We ran r2SCAN+U on CaCrF₅ (P2₁2₁2₁) and found that its magnetic moment is 0.43 μB per atom.

We ran r2SCAN+U+rVV10 on ZnMn2Br6 (C2/c) and found that its magnetic moment is 0.00 μB per atom.

We ran r2SCAN+U on Cu₂FeTi₃(PO₄)₆ (P1) and found that its magnetic moment is 0.17 μB per atom.

When Bi₂FeF₁₁ (Ibam) is calculated with r2SCAN+U, the magnetic moment is 0.00 μB per atom.

When zinc germanium nitride (P4̄m2) is calculated with r2SCAN, the magnetic moment is 0.00 μB per atom.

We ran r2SCAN on Fe₈Co₂Zn (C2/m) and found that its magnetic moment is 2.26 μB per atom.

We ran r2SCAN on CrVN₂ (P6₃/mmc) and found that its magnetic moment is 0.00 μB per atom.

When CrPt₂Sn (Fm3̄m) is calculated with optB86b-vdW (remark: not the ground state), the magnetic moment is 0.90 μB per atom.

We ran rev-vdW-DF2 on CrAs₂Se₆ (R3) (biaxially strained by +0.8% in the (0001) plane) and found that its magnetic moment is 0.22 μB per atom.

When VFeRh₁₄ (P4/mmm) is calculated with r2SCAN, the magnetic moment is 0.00 μB per atom.

When MgV₃O₉ (C2/c) is calculated with r2SCAN, the magnetic moment is 0.08 μB per atom.

We ran r2SCAN on Mg6AlS8 (Fm-3m) and found that its magnetic moment is 0.00 μB per atom.

When Zr₈Ir₅Ag₃Sn₆Sb₂ (I4̄3m) is calculated with HSEsol, the magnetic moment is 0.00 μB per atom.

When Ge₂S₃ (Cmcm) is calculated with r2SCAN+rVV10, the magnetic moment is 0.00 μB per atom.

When Y5As4Se (I4/m) is calculated with r2SCAN, the magnetic moment is 0.00 μB per atom.

When Hf₂Co₄AgAu (I4/mmm) is calculated with LDA+SOC, the magnetic moment is 0.20 μB per atom.

When V₂SnPt₂S₁₀ (Cm) is calculated with HSE06+D3(BJ), the magnetic moment is 0.14 μB per atom.

When YTiO₃ (Pnma) is calculated with r2SCAN+U, the magnetic moment is 0.00 μB per atom. Experimentally, YTiO3 (orthorhombic GdFeO3-type perovskite, Pnma) has a saturation moment per atom of 0.16 μB (single crystal, magnetometry).

When tetragonal bilayer strontium ruthenate ([110]–[001] shear strain: +1.8%) is calculated with r2SCAN, the magnetic moment is 0.34 μB per atom.

When NbMnNi₂ (I4/mmm) is calculated with OFR2, the magnetic moment is 0.64 μB per atom.

We ran HSE06 on ferrous pyrophosphate (P2₁/c) and found that its magnetic moment is 0.00 μB per atom.

We ran r2SCAN+rVV10 on RbMo₃Te₃ (P6₃/m) and found that its magnetic moment is 0.00 μB per atom.

We ran r2SCAN+rVV10 on LaCeCu₂Bi₂Sb₂ (P4mm) and found that its magnetic moment is 0.00 μB per atom.

We ran r2SCAN on MgCrBr₆ (R3̄) and found that its magnetic moment is 0.25 μB per atom.

We ran r2SCAN+rVV10 on RbPuSe₄ (P4/nbm) and found that its magnetic moment is 0.00 μB per atom.

When MnAu₅In (P4/mmm) is calculated with LDA, the magnetic moment is 0.61 μB per atom.

When B2 MnRh ((110)-plane biaxial strain: +2.4%, cell clamped out of plane) is calculated with HSEsol, the magnetic moment is 2.49 μB per atom.

We ran r2SCAN+rVV10 on hexagonal cobalt(II) sulfide and found that its magnetic moment is 0.00 μB per atom.

When Ca₂TiO₄ (Pbam) is calculated with r2SCAN, the magnetic moment is 0.00 μB per atom.

We ran r2SCAN on TlBaLaSc₂Se₂S₄ (Cc) and found that its magnetic moment is 0.00 μB per atom.

We ran r2SCAN+U on SrCo₃(CO₃)₄ (R3) and found that its magnetic moment is 0.15 μB per atom.

We ran r2SCAN+rVV10 on nickel chromite (Fd3̄m) (remark: in its own antiferromagnetic order) and found that its magnetic moment is 0.00 μB per atom. Measurements on NiCr2O4 (Fd-3m) find a saturation moment per atom of 0.0471 μB (spinel, 4 K).